Calculated properties

- TlCrCl3 (Pnma): r2SCAN+U+rVV10 mass density 4.96 g cm⁻³, energy relative to competing phases -13 meV atom⁻¹
- ε-In2S3: DFT (LDA) hole conductivity effective mass (directional harmonic mean) 0.646 mₑ
- In3SbTe3 (R3m), temperature: 300, bands: hse06, carriers: holes, doping: 19: perturbation theory (r2SCAN) high-frequency dielectric constant used as input to AMSET 10.8
- hcp Cd (P63/mmc), at 3 GPa: DFT (LDA) lowest q = 0 optical phonon frequency ν_opt (minus sign if imaginary) 50.10 cm^-1
- RbLiCu2Te2 (P-3m1): WC calculated smallest direct gap 0.891 eV
- B3 BeTe, +1.6% equibiaxial strain in (001): DFT (PBEsol) longitudinal acoustic velocity (polycrystalline average) 4.671 km/s, transverse wave speed c_T in a polycrystalline solid 2.820 km/s, Debye temperature from elastic constants 329.1 K
- BaYCuSe3 (Cmcm): DD-r2SCANH with spin-orbit coupling DD-r2SCANH minimum direct gap minus fundamental gap 0.31 eV
- TeOF2 (P41): r2SCAN+rVV10 calculated smallest direct gap 5.01 eV
- vacancy-ordered double perovskite Rb2TiCl6: DFT (PBEsol) lowest q = 0 optical phonon frequency ν_opt (minus sign if imaginary) 43.05 cm^-1
- K2Zn(CO3)2 (R-3m): hybrid DFT (HSE06) calculated band gap 5.05 eV
- WMo2ReS8 (Pm), sheet, 1-layer: PBE+D3(BJ) cleaving energy 0.59 J/m²
- Zr2AgB2 (P63/mmc): DFT (r2SCAN) maximum local moment m_max 0.09 Bohr magnetons, μ_0M_s 0.09 T, abs(P(E_F)) 6 %, min(E_non-FM) − E_FM 2 meV per magnetic atom
- CuZnGe (F-43m): DFT (r2SCAN) CIELAB a* − b* 31
- rock-salt AgBr (Fm-3m): diffusion Monte Carlo on cohesion (with LDA's fixed nodes) diffusion Monte Carlo cohesive energy 2.52 eV/atom [lab value: cohesive energy 2.55 eV per atom]
- Ar2Hg (P-3m1): hybrid DFT (HSE06) calculated smallest direct gap 2.64 eV
- rock-salt YS (Fm-3m): DFT (PBEsol) cell parameter a 5.458 Å, mass density 4.942 g cm⁻³, average nearest-neighbor distance 2.729 Å, S–neighbour distance averaged over the 6 closest atoms 2.729 Å [lab value: a = 5.466 Å (NaCl type), density 4.95 g/cm³]
- BiBAsO3(BO3) (R3): hybrid DFT (HSE06) calculated smallest direct gap 5.05 eV, calculated E_g^SOC 4.77 eV, mass density 4.82 g cm⁻³, energy relative to competing phases 122 meV atom⁻¹
- YNiAsO (P4/nmm): DFT (r2SCAN) enthalpy of formation -2.02 eV/atom
- wurtzite ZnTe (P63mc): DFT (PBEsol) lowest q = 0 optical phonon frequency ν_opt (minus sign if imaginary) 44.23 cm^-1, mean phonon thermal conductivity κ_ph at a temperature of 300 K 17.01 W/m·K, 300 K lattice thermal conductivity (LTC) transverse to the c axis 16.85 W/m·K, c-axis lattice thermal conductivity at 300 K 17.31 W/m·K, isotopically pure lattice thermal conductivity κ_pure at 300 K, averaged over x, y and z 17.64 W/m·K [lab value: ZnTe (F-43m): thermal conductivity 0.18 W/(cm K) (300 K, lattice part), thermal conductivity 18 W/(m K) (300 K); ZnTe (cubic, F-43m): thermal conductivity 0.18 W/(cm K) (300 K)]
- Si2N2O (Cmc21): DFT (LDA) atomic volume 11.7 Å3/atom [lab value: volume 11.76 Å³/atom (diffraction)]
- bixbyite In2O3: DFT (PBEsol) (remark: doubtful) one-third of the trace of the high-frequency dielectric tensor 4.918, mean long-wavelength refractive index 2.218 [lab value: electronic permittivity 4.08 (single crystal), refractive index 2.05 (298 K, at photon energy near the band gap)]
- Sc2S3 (Pbcn): r2SCAN+rVV10 mass density 3.04 g cm⁻³, cohesive energy per atom 5.67 eV/atom [lab value: Sc2S3 (Fddd): density 2.917 g/cm³ (x-ray), cohesive energy 5.71 eV per atom (heats of formation)]
- Ti3InN (Pm-3m): DFT (PBEsol) lowest q = 0 optical phonon frequency ν_opt (minus sign if imaginary) 170.8 cm^-1
- YTiN2 (P4/mmm): DFT (PBE) atomic volume 12.2 Å3/atom